Simulation summary

At the r2SCAN meta-GGA level, ScWRu2 (P4/mmm, No. 123) shows a calculated band gap with spin-orbit coupling of 0.00 eV.

At the r2SCAN+D4 level, Sb3AsS6 (Cm, No. 8) (no spin) shows a calculated least direct gap of 1.56 eV.

At the r2SCAN+SOC level, hole-type charge carriers in Tl2HgSnTe4 (I-42m, No. 121) (remark: The undoped crystal's own electrons and holes change the coefficient by 10 μV/K or more up to 10¹⁸ per cm³ at 300 K, up to 10¹⁹ at 600 K and up to 10²⁰ at 900 K, and the second set's often at heavier doping and lower temperature too. Those values, of which some even have their sign reversed, hang on the gap, and on giving electrons and holes the same relaxation time. r2SCAN usually makes a gap too narrow. HSE06 gives these bands a gap of 0.38 eV) shows a Seebeck coefficient at 300 K (doping 1e+18 per cm³) of 253 μV/K, a Seebeck coefficient at 300 K (doping 1e+19 per cm³) of 213 μV/K, a Seebeck coefficient at 300 K (doping 1e+20 per cm³) of 68 μV/K and a Seebeck coefficient at 300 K (doping 1e+21 per cm³) of 39 μV/K.

According to r2SCAN meta-GGA, Ti4Nb2Bi (C2, No. 5) has a states at the Fermi level of 0.96 per eV per atom.

According to r2SCAN+rVV10, SO2F2 (P41212, No. 92) has a hole mass (along c) of 27 m_e.

At the DFT (PBEsol) level, tetragonal tungsten bronze K3Li2Nb5O15 (P4/mbm, No. 127) shows a volume of 12.7 Å³/atom.

According to AMSET without the carriers' screening of phonons (r2SCAN's bands fitted to HSE06's, with spin-orbit coupling), K2HgSnSe4 (I-42m, No. 121) has a share of polar phonons in the pure crystal's scattering of holes at 600 K of 98 %, a ratio of the best axis's peak power factor with holes at 600 K by AMSET to the worst axis's at that doping of 1.3, a peak power factor with holes at 600 K by AMSET along the best axis of 3.8 μW/(cm K²), a conductivity with 10¹⁹ holes per cm³ at 600 K by AMSET of 3 S/cm and a mobility with 10¹⁹ holes per cm³ at 600 K by AMSET of 2 cm²/(V s).

At the r2SCAN meta-GGA level, BaNi2P4 (Fddd) shows a formation energy of -0.73 eV/atom.

Measurements on PbSnS3 (Pnma) find a band gap of 1.05 eV (orthorhombic). At the PBEsol0 level, PbSnS3 (Pnma, No. 62) shows a calculated widest gap near the Fermi level of 2.171 eV and a calculated gap between filled and empty levels of 2.171 eV.

At the r2SCAN with HSE06 band edges level, a N_Se center in Cu2GeSe3 (Cc, No. 9) (site 4a at 0.38 0.08 0.13, in the growth that favours it most) (remark: further charges may be stable) shows a formation energy with Fermi level in mid gap of 2.29 eV.

At the r2SCAN meta-GGA level, palmierite-type Ba3Nb2O8 (R-3m, No. 166) (+1% biaxial strain in the (0001) plane, other dimensions held) shows a mean distance to the nearest neighbour of 2.034 Å, a shortest distance from Ba to its first shell of neighbours of 2.577 Å and a longest distance from Ba to its first shell of neighbours of 2.796 Å.

According to r2SCAN+rVV10, a Ge2Te2Se(130) slab (Cmc21, No. 36) (remark: perhaps lowered by a distortion) has a surface energy of 0.33 J/m2.

At the r2SCAN+rVV10 level, RhSeI (P21/m, No. 11) shows an exfoliation energy of 16.4 meV/Å², an exfoliation energy of 68 meV/atom and an exfoliation energy from a better stacking of 17.7 meV/Å².

At the r2SCAN+rVV10 level, RbYCdCl6 (P-31c, No. 163) shows a mean Bader charge (Rb) of 0.89 e, a mean Bader charge (Y) of 2.19 e, a mean Bader charge (Cd) of 1.24 e and a mean Bader charge (Cl) of -0.72 e.

According to r2SCAN meta-GGA, Cu as a dilute alloying solute in Na7Li (P4/mmm, No. 123) (remark: relaxed again to a c axis 6% shorter than its try's) has a heat of solution of Cu of 1.12 eV, a heat of solution of Cu at saturation of 1.18 eV and a change of volume by one atom of Cu of -43.5 Å³.

At the r2SCAN meta-GGA level, Ba5Sr2Ta3O15 (I4, No. 79) shows a magnetisation of 0.030 T and a spin polarisation at Fermi level of -95 %.

At the r2SCAN meta-GGA level, SrPtSi3 (I4mm) shows an interband ε2 (0.5 eV) of 47, an interband ε2 (0.75 eV) of 48, an interband ε2 (1 eV) of 37, an interband ε2 (1.25 eV) of 33, an interband ε2 (1.5 eV) of 21 and an interband ε2 (2 eV) of 11.

According to r2SCAN meta-GGA, YSbO4 (I41/a, No. 88) has an energy above hull of 55 meV/atom, a cohesive energy of 5.58 eV/atom, a density of 6.04 g/cm³ and a formation energy with spin-orbit coupling of -2.569 eV/atom.

At the r2SCAN meta-GGA level, LiHSeO3 (P212121) (at 300 K) shows a frequency below which heat is carried (90%) of 255 cm-1.

At the r2SCAN meta-GGA level, V6AlSb (Pm-3, No. 200) shows a sizes of spin moments (with spin-orbit coupling, V) of 0.20 μB and a net spin moment (with spin-orbit coupling) of 1.65 μB per formula unit.

At the r2SCAN meta-GGA level, La3Ni4P4 (Immm, No. 71) shows a density of 6.76 g/cm³, an energy above competing phases of 35 meV/atom, a cohesive energy of 5.17 eV/atom and a states at Fermi level of 0.44 per eV per atom.

At the r2SCAN+rVV10 with HSE06 band edges level, Sb on Ga's site in Ga4Sb3As (I-42m) (in the growth that favours it most) shows a formation energy with Fermi level at valence band top (charge +2) of 0.90 eV, a formation energy with Fermi level at valence band top (charge +1) of 1.19 eV, a formation energy with Fermi level at valence band top (charge 0) of 1.82 eV, a formation energy with Fermi level at valence band top (charge -1) of 2.97 eV and a formation energy with Fermi level at valence band top (charge -2) of 3.90 eV.

Experiment gives KIn(SeO3)2 (Pnma) a volume of 15.22 Å³/atom (200 K, diffraction). According to r2SCAN meta-GGA, KIn(SeO3)2 (Pnma, No. 62) has a volume of 15.5 Å³/atom.

At the r2SCAN meta-GGA level, Zr8N7 (C2/m, No. 12) shows a width of hyperbolic range of 0.00 eV and a mean interband ε2 from 800 to 2500 nm of 60.